[r2SCAN+rVV10 with HSE06 band edges] HfBa₂Se₂S₂ (I4/mmm), niobium-on-hafnium substitution, under the most favorable growth conditions for the defect (remark: further charges may be stable): defect formation enthalpy with the Fermi energy at midgap = 0.02 eV
[r2SCAN] CuSc₄C₂Sb (P6̄m2), arsenic-on-antimony substitution, 1/4 substitution: near-Fermi-level density of states (DOS, window half-width ≈ 0.4 eV) = 0.492 states/eV per atom
[r2SCAN] AsPO₄ (Cmcm): formation energy from the elements = -1.78 eV atom⁻¹
[HSE06] zinc blende yttrium nitride: theoretical direct band gap = 3.26 eV, theoretical band-gap energy (incl. SOC) = 3.01 eV; vs lab value: YN (Fm-3m): smallest direct gap 1.45 eV (powder, optical absorption edge), band gap 1.5 eV
[r2SCAN] Cu₂YCeSi₂ (P3̄m1): unscreened plasma frequency = 2.24 eV, square root of the mean-square Fermi velocity = 3.06 ×10⁵ m/s, ρ_0λ product = 36.9 ×10⁻¹⁶ Ω m², min. plasma freq. = 1.17 eV, plasma frequency along the direction where it is highest = 2.62 eV, resistivity × MFP along the best axis = 28.4 ×10⁻¹⁶ Ω m²
[r2SCAN+rVV10] Rb2Te2 (P-62m): single-axis rms displacement u_rms (Rb, 0 K) = 0.058 Å, single-axis rms displacement u_rms (Te, 0 K) = 0.051 Å
[r2SCAN+rVV10 with HSE06 band edges] C₂₀H₁₀F₂N₂O₂ (P1̄), chlorine-on-fluorine substitution, equilibrated with the crystal's decomposition phases: E_form at the VBM (q = 0) = 0.25 eV
[r2SCAN+U+rVV10] NiS₂O₆F₂ (P3̄): Pugh's ratio B/G = 1.19, longitudinal wave speed c_L = 4.21 km/s, v_t = 2.65 km/s, average elastic wave velocity v_m = 2.92 km/s, characteristic Debye temperature Θ = 374 K, minimal lattice thermal conductivity (k_min) = 0.98 W/m·K
[r2SCAN] BeLuTlF₆ (P2₁/m): electron DOS effective mass = 1.6 m₀, CB effective density of states at room temperature = 4.9e+19 per cm³, energy separation between the two lowest conduction bands = 0.00 eV, valence-band hole effective mass = 3.0 m₀, density of states effective mass of holes = 8.1 m₀, 300 K effective density of valence-band states N_V = 5.8e+20 per cm³
[LDA] Ta₄Au₃Co (P3̄m1): cell volume per atom = 18.2 Å³ per atom
[r2SCAN + SOC] Ca₅Ge₃ (I4/mcm) (remark: The undoped crystal's own electrons and holes change the coefficient by 10 μV/K or more up to 10²¹ per cm³ at 300 K, up to 10²¹ at 600 K and up to 10²¹ at 900 K, and the second set's often at heavier doping and lower temperature too. Those values, of which some even have their sign reversed, hang on the overlap, and on giving electrons and holes the same relaxation time. r2SCAN can close a real gap. HSE06 gives these bands no gap): electrical conductivity per relaxation time σ/τ of the undoped material at room temperature = 12 ×10¹⁸ per Ω m s, electrical conductivity per relaxation time σ/τ of the undoped material at 600 K = 17 ×10¹⁸ per Ω m s, electrical conductivity per relaxation time σ/τ of the undoped material at 900 K = 23 ×10¹⁸ per Ω m s
[PBEsol] InAuTi₆ (Pm3̄): shear modulus of elasticity = 70 GPa, elastic modulus = 179 GPa